Crystal & Space group & Case & Method & Result & lab value \\
\hline
NdP$_5$ & P2$_1$/m, No. 11 & - & r2SCAN & static dielectric constant 13.5 & - \\
cubic Ti₃AuN & Pm3̄m, no. 221 & - & r2SCAN & formation energy -1.14 eV/atom & - \\
B2 CoAl & Pm-3m & - & revTPSS & spin moment of Co 0.00 μB & - \\
MgSc$_2$MoO$_6$ & P1, No. 1 & - & r2SCAN+U & energy above hull 53 meV/atom; density 4.49 g/cm³ & - \\
PaHCl$_2$ & R3m, No. 160 & - & r2SCAN+rVV10 & sizes of spin moments (with spin-orbit coupling, Pa) 1.08 μB; net spin moment (with spin-orbit coupling) 1.94 μB per formula unit & - \\
Mg4In7Ga & P-1 & - & r2SCAN & plasma frequency 6.76 eV; rms Fermi velocity 10.3 ×10⁵ m/s; resistivity times mean free path 11.7 ×10⁻¹⁶ Ω m²; lowest plasma frequency 6.50 eV; highest plasma frequency 6.91 eV; resistivity times mean free path along best axis 11.0 ×10⁻¹⁶ Ω m² & - \\
cubic BaS (100) on a cubic K$_2$PdCl$_6$ (100) substrate & - & - & r2SCAN+rVV10 & work of separation 0.27 J/m²; shortest distance across 2.76 Å; interface dipole -0.41 eV & - \\
AgCd$_2$InS$_4$ & Cm, No. 8 & - & r2SCAN+rVV10 & rms displacement along one axis at 298 K (Ag) 0.214 Å; rms displacement along one axis at 298 K (Cd) 0.155 Å; rms displacement along one axis at 298 K (In) 0.135 Å; rms displacement along one axis at 298 K (S) 0.144 Å & - \\
NiSO$_4$ & Cmcm, No. 63 & - & PBE & volume 11.1 Å³/atom & volume 10.68 Å³/atom (diffraction) \\
ZnMn$_2$GaO$_6$ & P1, No. 1 & - & r2SCAN+U & other spins edge below the valence band top 1.19 eV; other spins edge above the conduction band bottom 2.00 eV & - \\
Sr$_2$LaMg$_9$ & R$\bar{3}$m, No. 166 & (01$\bar{1}$2) surface, terminated by 3 Mg over Sr & r2SCAN & surface energy 0.68 J/m2 & - \\
Eu$_2$Bi$_3$ & Immm, No. 71 & - & r2SCAN & formation energy -0.84 eV/atom & - \\